{"compound": "PtGe", "space_group": "P63/mmc", "system": "on the lattice of NiGe", "method": "r2SCAN meta-GGA", "remark": "doubtful", "mean Fermi velocity [10⁵ m/s]": 11.74}
{"compound": "Rh2Ge", "space_group": "Pnma", "method": "r2SCAN meta-GGA", "field gradient Vzz (Ge) [×10²¹ V/m²]": 5.87, "field gradient's asymmetry (Ge)": 0.27, "quadrupole coupling size (Ge) [MHz]": 27.8, "highest NQR line (Ge) [MHz]": 4.61}
{"compound": "Sc3MgPt2", "space_group": "Pmc21", "method": "r2SCAN meta-GGA", "mean Bader charge (Sc) [e]": 1.52, "mean Bader charge (Mg) [e]": 1.46, "mean Bader charge (Pt) [e]": -3.01}
{"compound": "Sc2SeTe2", "space_group": "R-3m", "system": "+0.8% biaxial strain in the (0001) plane", "method": "sX-LDA", "computed smallest direct gap [eV]": 1.555}
{"compound": "Sc2Ti2O5Se2", "space_group": "I4/mmm", "method": "r2SCAN meta-GGA", "static permittivity": 28.5}
{"compound": "NaRhBr6", "space_group": "R-3", "method": "r2SCAN meta-GGA", "volume [Å³ per atom]": 27.6}
{"compound": "Ta2PtAl3", "space_group": "R-3m", "method": "MACE-MPA-0 (machine-learned potential)", "energy of formation [eV per atom]": -0.57}
{"compound": "SrIn2As2", "space_group": "P63/mmc", "method": "r2SCAN+rVV10", "computed least direct gap [eV]": 0.10}
{"compound": "Y3LuAl4", "space_group": "Im-3m", "method": "HSE06 hybrid DFT", "computed band gap [eV]": 0.00}
{"compound": "farringtonite Mg3(PO4)2", "space_group": "P21/c", "method": "r2SCAN meta-GGA", "highest polar longitudinal frequency [cm-1]": 1192}
{"compound": "C5H7AgO2", "space_group": "P21/c", "method": "r2SCAN+rVV10", "bulk over shear modulus": 2.62, "longitudinal sound speed [km/s]": 3.38, "transverse sound speed [km/s]": 1.70, "mean sound speed [km/s]": 1.91, "Debye temperature [K]": 276, "minimum lattice thermal conductivity [W/(m K)]": 0.89}
{"compound": "Bi2O2(SO3)", "space_group": "P1", "system": "holes", "method": "HSE06 with spin–orbit coupling", "Seebeck coefficient at 900 K (doping 1e+18 per cm³) [μV/K]": 668, "Seebeck coefficient at 900 K (doping 1e+19 per cm³) [μV/K]": 470, "Seebeck coefficient at 900 K (doping 1e+20 per cm³) [μV/K]": 277, "Seebeck coefficient at 900 K (doping 1e+21 per cm³) [μV/K]": 116}
{"compound": "Co6Si2B", "space_group": "P-62m", "system": "(20-21) surface", "method": "r2SCAN meta-GGA", "surface energy [J/m²]": 2.35}
{"compound": "L21 Ru2TiGe", "method": "PBE+D3", "energy of formation [eV per atom]": -0.75}
{"compound": "Rb2PtH4", "space_group": "P42/mnm", "system": "neutral missing Pt atom (VPt), cell size N_atoms = 56", "method": "r2SCAN+rVV10", "computed widest gap near the Fermi level [eV]": 2.449, "computed gap between filled and empty levels [eV]": 2.449}
{"compound": "BaSrTe2", "space_group": "R3m", "method": "MACE-MPA-0 (machine-learned potential)", "energy of formation [eV per atom]": -1.73}
{"compound": "RbTaSiS5", "space_group": "P-1", "method": "r2SCAN+rVV10", "bulk modulus [GPa]": 26}
{"compound": "inverse spinel cobalt gallate", "space_group": "Imma", "method": "r2SCAN+U", "elastic constant (C11) [GPa]": 326, "elastic constant (C12) [GPa]": 109, "elastic constant (C13) [GPa]": 163, "elastic constant (C22) [GPa]": 347, "elastic constant (C23) [GPa]": 165, "elastic constant (C33) [GPa]": 301}
{"compound": "tetragonal thorium oxytelluride (001)/trigonal barium zincate (01-12)", "method": "r2SCAN+rVV10", "work of separation [J/m²]": 1.06, "shortest distance across [Å]": 2.20, "interface dipole [eV]": 2.16}
{"compound": "NdSBr", "space_group": "P21/c", "system": "T = 300 K", "method": "r2SCAN+rVV10", "cubic forces at classical thermal displacements percent of harmonic": 18, "four phonon percent of heat carrying phonons scattering": 8, "tunnelling percent of conductivity": 7}
{"compound": "La2Rh3ZnSi4", "space_group": "P-4m2", "system": "Au at the Rh position (AuRh) (5-fold site), on 1 of 12 sublattice sites", "method": "HSE06 hybrid DFT", "substitution energy [eV]": 0.90}
{"compound": "Al(OH)2I·2H2O", "space_group": "C2/c", "method": "r2SCAN+rVV10 shifted to the HSE06 gap", "refractive index at long wavelengths": 1.66, "electronic permittivity": 2.74, "refractive index at 589 nm": 1.68, "birefringence at long wavelengths": 0.058, "birefringence at 589 nm": 0.061, "Abbe number": 37}
{"compound": "monoclinic rubidium tantalate", "method": "r2SCAN meta-GGA", "volume [Å³ per atom]": 16.7, "observed": "volume 16.53 Å³/atom (diffraction)"}
{"compound": "cubic perovskite cesium magnesium fluoride", "system": "electrons", "method": "r2SCAN with spin–orbit coupling", "highest power factor over relaxation time (300 K) [×10¹⁰ W/(m K² s)]": 2.8, "highest power factor over relaxation time (600 K) [×10¹⁰ W/(m K² s)]": 7.7, "highest power factor over relaxation time (900 K) [×10¹⁰ W/(m K² s)]": 14}